{"formula": "amorphous Si0.58Mg0.37Ti0.05O1.63", "xc": "HSE06", "remark": "a learned potential made the glass", "calculated energy gap including band tails [eV]": 4.688}
{"formula": "vysotskite (PdS)", "sg": "P42/m", "case": "electrons", "xc": "r2SCAN + spin-orbit coupling", "remark": "The undoped crystal's own electrons and holes change the coefficient by 10 μV/K or more up to 10¹⁸ per cm³ at 300 K, up to 10¹⁹ at 600 K and up to 10²⁰ at 900 K, and the second set's often at heavier doping and lower temperature too. Those values hang on the gap, and on giving electrons and holes the same relaxation time. r2SCAN usually makes a gap too narrow. HSE06 gives these bands a gap of 0.87 eV", "maximum power factor per unit relaxation time (PF/τ) at 300 K [×10¹⁰ W/(m K² s)]": 2.6, "maximum power factor per unit relaxation time (PF/τ) at 600 K [×10¹⁰ W/(m K² s)]": 8.3, "maximum power factor per unit relaxation time (PF/τ) at 900 K [×10¹⁰ W/(m K² s)]": 22}
{"formula": "amorphous silicon zirconium oxynitride (Si0.78Zr0.22O1.43N0.38)", "xc": "r2SCAN+rVV10", "remark": "a learned potential made the glass", "harmonic vibrational heat capacity per unit mass at 100 K [J/(g K)]": 0.210, "harmonic vibrational heat capacity per unit mass at 150 K [J/(g K)]": 0.339, "harmonic vibrational heat capacity per unit mass at 200 K [J/(g K)]": 0.449, "harmonic vibrational heat capacity per unit mass at 250 K [J/(g K)]": 0.540, "harmonic vibrational heat capacity per unit mass at 300 K [J/(g K)]": 0.615, "harmonic vibrational heat capacity per unit mass at 400 K [J/(g K)]": 0.728}
{"formula": "GaAgW", "sg": "P4/nmm, tetragonal", "xc": "PET-MAD-S 1.6 (machine-learned potential)", "ΔEf [eV per atom]": 0.11}
{"formula": "Mg2SrN2", "sg": "P-3m1, trigonal", "case": "N vacancy", "xc": "r2SCAN with HSE06 band edges", "remark": "further charges may be stable", "no-phonon line energy for electron trapping by the defect in charge state +2 [eV]": 1.80, "relaxation energy for electron capture in charge state +2 [eV]": 0.60, "average phonon energy for electron capture in charge state +2 [meV]": 48, "lower limit on the Huang–Rhys factor for electron capture by a center of charge +2": 12.6, "classical electron capture barrier ΔEb (initial charge +2) [eV]": 0.60, "Eem (radiative e⁻ capture, initial charge +2) [eV]": 1.20}
{"formula": "Sn2Zr", "sg": "Fddd, orthorhombic", "xc": "r²SCAN", "absorption cross section per unit volume of a small sphere in water from 400 to 700 nm [μm²/μm³]": 11, "absorption cross section per unit volume of a small sphere in water from 700 to 1350 nm [μm²/μm³]": 5.0}
{"formula": "Ti2CoPt", "sg": "P4/mmm", "xc": "r²SCAN", "reflectance at 450 nm [%]": 48, "reflectance at 550 nm [%]": 51, "reflectance at 633 nm [%]": 52, "reflectance at 650 nm [%]": 53}
{"formula": "PtLa2Ge2", "sg": "I4_1/amd, tetragonal", "xc": "r²SCAN", "volume [A^3/atom]": 24.9}
{"formula": "Na2CsI3", "sg": "P-3m1, trigonal", "xc": "r²SCAN", "softest optical mode frequency at q = 0 (negative if unstable) [cm⁻¹]": 37.96}
{"formula": "Fe5K17O16", "sg": "Cm, monoclinic", "xc": "r2SCAN+U", "hole mass 13° off the bc-plane normal [m_0]": 14, "hole effective mass at 13° from the c axis [m_0]": 16}
{"formula": "Cu2Pd3Ni", "sg": "P-3m1, trigonal", "xc": "PBEsol", "ΔEf [eV per atom]": -0.02}
{"formula": "Pd3B(001) (Pnma)/BeTe(110) (F-43m)", "xc": "r2SCAN+rVV10 with HSE06 band edges", "remark": "this method failed a lab check: a barrier's change between two metals on one substrate", "n-type barrier height [eV]": 1.64, "p-type barrier height [eV]": 0.740}
{"formula": "SnVY", "sg": "P4/nmm, tetragonal", "xc": "r²SCAN", "Y 4d contribution to N(EF) in states per eV per Y atom": 0.92, "V 3d contribution to N(EF) in states per eV per V atom": 1.53, "Sn 5s contribution to N(EF) in states per eV per Sn atom": 0.009, "Sn 5p contribution to N(EF) in states per eV per Sn atom": 0.17}
{"formula": "Mg3CdHg2S6", "sg": "C2/m", "xc": "PBEsol", "average distance from Hg to its 2 nearest neighbors [Å]": 2.307, "average distance from Cd to its 2 nearest neighbors [Å]": 2.306}
{"formula": "Fe3Ti2Ge", "sg": "P6_3/mmc, hexagonal", "xc": "r²SCAN", "number of electrons in occupied 4p states per Ge atom": 3.4, "occupied Ge 4p band centre relative to EF [eV]": -4.09}
{"formula": "4H-SiC", "sg": "P6_3mc, hexagonal", "case": "native C interstitial paired with an O interstitial", "xc": "HSE06", "total magnetization for charge state q = +2 [μB]": 0, "total magnetization for charge state q = +1 [μB]": 1, "total magnetization for charge state q = 0 [μB]": 0, "total magnetization for charge state q = -1 [μB]": 1, "total magnetization for charge state q = -2 [μB]": 0}
{"formula": "La18Mn8GaSb36", "sg": "C2", "xc": "r²SCAN", "remark": "the magnetic order is undecided", "magnetic moment [Bohr magnetons per atom]": 0.59}
{"formula": "ordered CsCuTe0.75Se0.25", "sg": "Cm, monoclinic", "case": "uniaxially strained by -1.5% along [100]", "xc": "GW (G₀W₀@PBEsol)", "calculated minimum direct energy gap [eV]": 2.465}
{"formula": "Sn2ZnSr8", "sg": "C2/m, monoclinic", "xc": "r²SCAN", "nearest-neighbour Sr–Sn distance [Å]": 3.36, "nearest-neighbour Sr–Zn distance [Å]": 3.37}
{"formula": "Y2PaRu", "sg": "Pnma", "xc": "r²SCAN", "maximum atomic magnetic moment μ_max [μB]": 0.30, "saturation magnetization [T]": 0.12, "Fermi-level spin polarization magnitude [%]": 33}
{"formula": "MoCuO4", "sg": "P2_1/c, monoclinic", "xc": "r2SCAN+U", "volume [A^3/atom]": 13.1, "measured": "MoCuO4 (P-1): volume = 12.68 Å³/atom (diffraction)"}
{"formula": "Mn2K3Cl2F5", "sg": "I4/mmm, tetragonal", "xc": "r2SCAN+U", "average spin moment ms per Mn site including the moments it induces [μB]": 5}
{"formula": "In2Si2S3O3", "sg": "P1", "case": "+2% uniaxial strain along [001]", "xc": "PET-MAD-S 1.6 (machine-learned potential)", "volume [A^3/atom]": 17.3}
{"formula": "PuU2Rb3O9", "sg": "P3m1, trigonal", "xc": "r2SCAN+U", "number of electrons in occupied 4p states per Rb atom": 5.9, "centre of gravity of the occupied Rb 4p states with respect to the top of the valence band [eV]": -9.76, "number of electrons in occupied 6d states per U atom": 1.7, "centre of gravity of the occupied U 6d states with respect to the top of the valence band [eV]": -3.74, "number of electrons in occupied 5f states per U atom": 2.5, "centre of gravity of the occupied U 5f states with respect to the top of the valence band [eV]": -2.13}
{"formula": "SnHgAg2F8", "sg": "P2/m, monoclinic", "xc": "r²SCAN", "energy above the convex hull [meV per atom]": 23, "cohesive energy Ec [eV per atom]": 3.31, "density [g/cc]": 5.87, "formation energy per atom including spin-orbit coupling [eV per atom]": -1.924}
{"formula": "β-O", "sg": "R-3m", "case": "at 1 GPa", "xc": "HSE06+D3", "remark": "doubtful: the pseudopotential, basis or grid may have caused an error", "unit-cell parameter a [Å]": 3.256, "c [Å]": 10.78, "density [g/cc]": 1.610, "relative volume variation [%]": -13.68, "measured": "O2 (β, R-3m) at ambient pressure: a = 3.307, c = 11.256 Å (38 K), density = 1.495 g/cm³ (crystallographic)"}
{"formula": "BiAcCa2O6", "sg": "R3, rhombohedral", "xc": "r²SCAN", "nearest-neighbour Bi–O distance [Å]": 2.12, "nearest-neighbour Ca–O distance [Å]": 2.29, "nearest-neighbour Ac–O distance [Å]": 2.41}
{"formula": "UTl2F8", "sg": "I4/mmm, tetragonal", "xc": "r²SCAN", "volume [A^3/atom]": 21.4}
{"formula": "antifluorite Li2O", "xc": "HSE06", "static dielectric constant": 7.2, "measured": "static permittivity = 8.8 (polycrystal, 298 K)"}
{"formula": "Y2Si2O7(110) (C2/m) covered by ScPO4(110) (I4_1/amd)", "xc": "r2SCAN+rVV10", "work of separation per unit area [J m⁻²]": 0.80, "minimum interfacial distance [Å]": 2.05, "interface dipole potential [eV]": 0.76}
{"formula": "magnesite (MgCO3)", "sg": "R-3c", "case": "temperature: 300", "xc": "Boltzmann equation in PET-MAD, on a structure that the potential relaxed and DFT didn't", "wave-like tunneling fraction of κL at 300 K from the Boltzmann transport equation with a machine learning potential [%]": 2.18, "relative weight of the four-phonon channel in the scattering of phonons that carry heat, from MLIP-based Boltzmann transport at 300 K [%]": 12.6, "κ-weighted median phonon MFP (MLIP, BTE, 300 K) [nm]": 20.8, "lattice thermal conductivity κa at 300 K (Boltzmann transport, ML potential) [W/m-K]": 17.05, "phononic thermal conductivity κph parallel to the crystallographic b axis at 300 K from the BTE with a machine learning potential (MLP) [W/m-K]": 17.05, "lattice thermal conductivity κL in the c direction at 300 K from the phonon BTE with a machine learning interatomic potential [W/m-K]": 18.02, "measured": "thermal conductivity = 5.83 W/(m K) (magnesite, polycrystal, 298 K, average over crystal orientations), thermal conductivity = 5.83 W/(m K) (magnesite, polycrystal, 298 K)"}
{"formula": "RuAl2(101) (Fddd) covered by BaPd(111) (Cmcm)", "xc": "r2SCAN+rVV10", "minimum interfacial distance [Å]": 2.48, "interface dipole potential [eV]": -2.13}